Calculated properties

orthorhombic ordered Cs₁.₅K₀.₅Te in Cmcm / r2SCAN / volume: 55.0 Å³ per atom
trigonal K₄Li₂Sc₄S₉ in P3m1, no spin / r2SCAN / volume: 22.2 Å³ per atom
monoclinic Ti₃Mo₂Mn₁₀Al₅ in C2/m / r2SCAN / volume: 14.3 Å³ per atom
TaNbSi2 in Fm-3m / PBEsol / volume: 15.3 Å³ per atom
LiMn2FeC in P4/mmm / r2SCAN / volume: 12.7 Å³ per atom
trigonal YScGaN₃ in P3m1 / PET-OMat-S+D3(BJ) (machine-learned potential) / volume: 11.7 Å³ per atom
TiSiC2 in P-4m2, +2% biaxial strain in the (110) plane / BLYP / volume: 12.4 Å³ per atom
monoclinic K₄Au₅Bi in Cm, no spin / r2SCAN / volume: 29.1 Å³ per atom
monoclinic ordered In₀.₇₅Ga₀.₂₅P₀.₇₅Sb₀.₂₅ in Pm, +0.5% uniaxial strain along [010] / PBEsol / volume: 26.2 Å³ per atom
glaserite-type rubidium lutetium double phosphate / HSE06 / volume: 16.2 Å³ per atom
tetragonal Lu₂NbRuOs₂ in P4/mmm / r2SCAN / volume: 17.4 Å³ per atom
beta-AgVO3 in Cm / r2SCAN / volume: 12.5 Å³ per atom [lab value: AgVO3 (C2/c): volume 14.08 Å³/atom (diffraction)]